Simulation summary

At the r2SCAN level, IrO₆Sr₃Zn (No. 15) shows a volume per atom of 14 Å³ per atom.
According to HSE06 with spin–orbit coupling, holes in LaY2TaO7 (Cmcm) has a thermopower S with 1e+18 carriers/cm³ at 900 K of 738 μV/K, a thermopower S with 1e+19 carriers/cm³ at 900 K of 540 μV/K, a thermopower S with 1e+20 carriers/cm³ at 900 K of 343 μV/K and a thermopower S with 1e+21 carriers/cm³ at 900 K of 164 μV/K.
At the r²SCAN+rVV10 level, CuInTe₃Zr (No. 63) shows an absorptance averaged over the solar spectrum in the opaque limit of 54 %, a visible light transmittance of a 10 nm film of 26 %, a bandwidth of hyperbolic dispersion of 0.00 eV and a mean imaginary part of the interband dielectric function from 800 to 2500 nm of 11.
At the r²SCAN+rVV10 level, SrHfBi2 (R-3m) shows a strontium electric field gradient (Vzz) of -0.06 ×10²¹ V/m², a quadrupole asymmetry parameter for strontium of 0.00, an absolute value of eQV_zz/h at the strontium nucleus of 0.469 MHz, a highest zero-field quadrupole resonance frequency of the Sr nuclei of 0.078 MHz, a hafnium electric field gradient (Vzz) of -6.18 ×10²¹ V/m² and a quadrupole asymmetry parameter for hafnium of 0.00.
At the r2SCAN level, bcc Cu shows a mean imaginary part of the interband dielectric function from 800 to 2500 nm of 0.21.
According to r²SCAN+rVV10, In₃Sb (No. 47) has a shear modulus G of 9.8 GPa, an elastic modulus of 27.4 GPa, a Poisson coefficient of 0.39, a density ρ of 7.27 g/cc, a bulk modulus of 42.3 GPa and a universal anisotropy of 1.2.
At the r²SCAN+rVV10 level, SbSe₂Sn₆Te₃ (No. 12) shows a ρ × λ (worst axis) of 31.7 ×10⁻¹⁶ Ω m².
At the r2SCAN level, CuSO4 (C2/c) (at 300 K) shows a κ_lat (a axis) of 7.8 W/(m·K), a lattice thermal conductivity along [010] of 2.5 W/(m·K) and a κ_lat (c axis) of 5.2 W/(m·K).
At the r²SCAN+rVV10 level, W(110) on TiN(001) (rock salt structure) shows a work of interfacial separation per unit area of 3.24 J/m², a Wad (capped at 2γ_metal) of 3.24 J/m², a contact angle of 100 degrees and an interfacial distance of 2.12 Å.
According to r2SCAN, AgBa₂Pt (No. 11) has an elastic modulus c46 of -0.7 GPa.
According to mBEEF, CdMg₄O₆Zn (No. 6) has a volume per atom of 15 Å³ per atom.
According to r²SCAN+U, BiF₆Mo (No. 148) has a magnetic moment per atom of 0.4 μB/atom.
At the r²SCAN+D3(BJ) level, Te3As4 (R-3m) (-1.5% uniaxial strain along [0001]) shows an a-axis length of 3.978 Å, a c of 78.28 Å, a density ρ of 6.339 g/cc, a mean NN distance of 2.767 Å, a d_min(As–first shell) of 2.597 Å and a longest As–X distance (X = first-shell neighbor) of 2.960 Å.
At the AM05 level, a neutral As interstitial in MnTi3C2As2 (P3m1) (32-atom cell, from the pure elements) (remark: doubtful: it includes the strain energy of another functional's geometry) shows a defect formation enthalpy ΔHf of 5.5 eV.
At the r²SCAN+rVV10 level, AcBr₆Li₂Rb (No. 148) shows an E_form of -2.0 eV/atom.
According to HSE12s, Mo₆NbTa₂ (No. 12) has a calculated bandgap of 0.0 eV.
Experimentally, As3Na5Si (P21/c) has a volume of 23.03 Å³/atom (diffraction). According to r2SCAN, As₃Na₅Si (No. 14) has a volume per atom of 23 Å³ per atom.
According to HSE06, BaTe2 (Pnma) has a calculated bandgap of 0.9 eV.
At the SOGGA11 level, Cd₃LiPd₁₈Ta₂ (No. 107) (remark: doubtful: it includes the strain energy of another functional's geometry) shows an E_form of -0.4 eV/atom.
According to r²SCAN+rVV10, ZrSnS4 (C2/m) has an energy above the ground-state hull of 67 meV atom⁻¹, a cohesive energy per atom of 4.72 eV/atom, a density ρ of 4.04 g/cc and an energy of formation including the spin-orbit interaction of -1.089 eV/atom.
At the r²SCAN+rVV10 level, a (001)-oriented C₈H₆Br₂CdN₄ surface (No. 63) (terminated by Br over CdC₈N₄H₆) shows a surface energy per unit area of 0.2 J/m².
At the r2SCAN level, AgMnPd₆ (No. 123) shows a compression modulus of 160 GPa.
According to r2SCAN, Pd3Au3Ga2 (P-62m) has a mean imaginary part of the interband dielectric function from 800 to 2500 nm of 29.
At the r²SCAN+rVV10 level, MnPuRbS₃ (No. 63) shows a c-axis electron effective mass of 0.53 m_e, an electron mass parallel to the a-axis of 1.8 m_e and a me*[010] of 20 m_e.
According to r2SCAN, Cr₂FeV₃ (No. 123) has a CIE 1976 lightness of 78, a colour parameter a* of 1, a CIE b* of -4 and a chroma (C*ab) of 4.
According to r2SCAN, diffusion of In-site Ge via In vacancies in bixbyite In₂O₃ (doubly negative) (remark: this method missed its lab check) has a migration energy Em for 3D transport of 2.25 eV.
At the r²SCAN+U level, Mn3VO6 (Cmc21) shows a hole eff. mass (b direction) of 2.3 m_e, a hole effective mass along a of 3.8 m_e and a hole effective mass along the c axis of 14 m_e.
At the r²SCAN with HSE06 band edges level, F replacing O in Ba₂MoO₆Zn (No. 225) (at the chemical potential limit most favorable to the defect) (remark: further charges may be stable) shows a formation energy with the Fermi level at midgap of -0.74 eV.
At the r2SCAN level, the (001) surface of Ti4Al3Si5 (Amm2) shows a surface energy per unit area of 1.6 J/m².
At the HISS level, Cd substituting for Se (site 1 of 2) in beta-SeO2 (Pmc21) (1 in 16) shows a calculated largest energy gap near the Fermi level of 4.784 eV and a calculated highest occupied to lowest unoccupied eigenvalue gap of 4.784 eV.
At the r²SCAN with HSE06 band edges level, Ga vacancy in GaVO4 (C2/m) (remark: further charges may be stable) shows an emission FWHM at 300 K for electron capture in charge state +1 of 0.69 eV.
At the dielectric-dependent PBE0 level, a-Si₂Ta₂O₉/Si₃Ge (remark: a learned potential made the glass; this method failed its lab check) shows a calculated insulator bandgap Eg of 6.758 eV.